DFT results

We ran r2SCAN meta-GGA on NiPt3Si4 [P2_1/m] and found that its plasma energy is 4.4 eV, its root mean square Fermi speed is 0.66 ×10⁶ m/s, its states of both spins at Fermi level is 0.25 per eV per atom, its electron phonon coupling lambda is 0.36, its transport electron phonon coupling is 0.40 and its phonon energy below which half of the transport coupling lies is 13 meV.
When Ca2Ni12As7 [P-6] is calculated with GGA-PBEsol, the plasma energy is 2.5 eV, the root mean square Fermi speed is 0.21 ×10⁶ m/s, the states of both spins at Fermi level is 0.73 per eV per atom, the electron phonon coupling lambda is 0.43, the transport electron phonon coupling is 0.45 and the phonon energy below which half of the transport coupling lies is 14 meV.
We ran PBEsol + spin-orbit coupling on Nb2W3Mo2 [R-3m] and found that its plasma energy is 6.6 eV, its root mean square Fermi speed is 0.77 ×10⁶ m/s, its states of both spins at Fermi level is 0.45 per eV per atom, its electron phonon coupling lambda is 0.23, its transport electron phonon coupling is 0.22 and its phonon energy below which half of the transport coupling lies is 23 meV.
When Li3Hg [Fm-3m] is calculated with PBEsol + spin-orbit coupling, the plasma energy is 6.3 eV, the root mean square Fermi speed is 0.78 ×10⁶ m/s, the coupling weighted logarithmic mean phonon energy is 7.5 meV, the coupling weighted root mean square phonon energy is 18 meV, the lambda times mean square phonon energy is 240 meV² and the phonon energy below which half of lambda lies is 5.2 meV.
We ran r2SCAN meta-GGA on NbMo5 [Cmmm] and found that its plasma energy is 7.5 eV, its root mean square Fermi speed is 0.84 ×10⁶ m/s, its coupling weighted logarithmic mean phonon energy is 23 meV, its coupling weighted root mean square phonon energy is 25 meV, its lambda times mean square phonon energy is 190 meV² and its phonon energy below which half of lambda lies is 24 meV.
When rocksalt lanthanum monoselenide is calculated with r2SCAN meta-GGA, the plasma energy is 5.5 eV, the root mean square Fermi speed is 0.69 ×10⁶ m/s, the states of both spins at Fermi level is 0.69 per eV per atom, the electron phonon coupling lambda is 0.46, the transport electron phonon coupling is 0.58 and the phonon energy below which half of the transport coupling lies is 10 meV. In experiments on it, the electron–phonon coupling constant is 0.42 (by McMillan's formula, quoted in Table S2 with specific-heat data).
When NbPSe [Immm] is calculated with r2SCAN meta-GGA, the plasma energy is 3.0 eV, the root mean square Fermi speed is 0.42 ×10⁶ m/s, the states of both spins at Fermi level is 0.33 per eV per atom, the electron phonon coupling lambda is 0.42, the transport electron phonon coupling is 0.46 and the phonon energy below which half of the transport coupling lies is 23 meV.
When gamma-Nb4N3 [I4/mmm] is calculated with r2SCAN meta-GGA, the plasma energy is 5.5 eV, the root mean square Fermi speed is 0.62 ×10⁶ m/s, the states of both spins at Fermi level is 0.35 per eV per atom, the electron phonon coupling lambda is 0.88, the transport electron phonon coupling is 1.21 and the phonon energy below which half of the transport coupling lies is 17 meV.
We ran r2SCAN meta-GGA on CaLaCuSi3 [Fmmm] and found that its plasma energy is 3.2 eV, its root mean square Fermi speed is 0.45 ×10⁶ m/s, its states of both spins at Fermi level is 0.40 per eV per atom, its electron phonon coupling lambda is 0.41, its transport electron phonon coupling is 0.41 and its phonon energy below which half of the transport coupling lies is 19 meV.
When ordered TiGe0.25Si1.75 [P-1] is calculated with GGA-PBEsol, the plasma energy is 3.1 eV, the root mean square Fermi speed is 0.44 ×10⁶ m/s, the coupling weighted logarithmic mean phonon energy is 31 meV, the coupling weighted root mean square phonon energy is 35 meV, the lambda times mean square phonon energy is 240 meV² and the phonon energy below which half of lambda lies is 35 meV.
When RhGa3 [Cmcm] is calculated with r2SCAN meta-GGA, the plasma energy is 4.4 eV, the root mean square Fermi speed is 0.62 ×10⁶ m/s, the states of both spins at Fermi level is 0.31 per eV per atom, the electron phonon coupling lambda is 0.56, the transport electron phonon coupling is 0.58 and the phonon energy below which half of the transport coupling lies is 12 meV.
We ran r2SCAN meta-GGA on Y2CoAl4Ge2 [I4/mmm] and found that its plasma energy is 3.0 eV, its root mean square Fermi speed is 0.57 ×10⁶ m/s, its states of both spins at Fermi level is 0.20 per eV per atom, its electron phonon coupling lambda is 0.16, its transport electron phonon coupling is 0.17 and its phonon energy below which half of the transport coupling lies is 20 meV.